Calculated properties

r2SCAN+rVV10 gives Al2SnAs2 (P3m1) a volume of 23.8 Å³ per atom.

HSE06 gives In3GaP2As2 (Amm2) a theoretical band gap of 0.78 eV.

r2SCAN predicts that ScHfCoIr (F-43m) has a theoretical band gap with spin-orbit coupling of 0.00 eV.

r2SCAN+U gives Na5Cr3F14 (P2_1/c, No. 14) a Neel temperature of 1.7 K, a mean field temperature of 5.4 K, a Curie Weiss temperature of -2.7 K and a magnon bandwidth of 1.2 meV. Experimentally, Na5Cr3F14 (chiolite type) has a Curie-Weiss temperature of -32 K.

r2SCAN gives Sm2Pd2In (P4/mbm, No. 127) an electron phonon coupling lambda of 0.48, a three lowest branches share of lambda of 21 %, a superconducting temperature without 4f moments of 0.58 K, a superconducting temperature anisotropic without 4f moments of 0.71 K, a superconducting temperature by McMillan's formula without 4f moments of 0.66 K and a superconducting temperature by Allen and Dynes formula without 4f moments of 0.67 K.

GW (G0W0@PBE) gives rhombohedral Ba2BiTaO6 (uniaxial strain ε = -2.4% along [11-20]) (remark: doubtful: the cells may differ in a second way, such as a distortion that only some of them made, so their differences needn't come from the stated change) a theoretical smallest direct gap of 3.349 eV. Measurements on Ba2BiTaO6 (R-3) find a band gap of 3.2 eV (film, 40 nm, optical absorption).

r2SCAN predicts that TbNiBC (P4/nmm) has a states at the Fermi level of 0.17 per eV per atom.

HSE06 gives MgZnSe2 (P3m1, No. 156) a theoretical least direct gap of 2.33 eV, a theoretical band gap with spin-orbit coupling of 2.19 eV and a theoretical least direct gap with spin-orbit coupling of 2.19 eV.

PBEsol gives Cs2CuTe2 (C2/m, No. 12) a formation energy of -0.62 eV per atom.

r2SCAN+U gives TlMgCrF6 (Ima2) a Curie Weiss temperature of -1.2 K.

r2SCAN+rVV10 gives chalcopyrite MgSnAs2 (I-42d, No. 122) a volume of 27.3 Å³ per atom.

r2SCAN+U predicts that NiNb2O6 (P4_2/mnm, No. 136) (remark: has imaginary modes; without LO-TO splitting) has a highest zone-center phonon frequency of 857 cm⁻¹. As measured, NiNb2O6 (columbite, orthorhombic, Pbcn) has a highest zone-centre phonon of 882 cm⁻¹ (powder, 300 K, micro-Raman).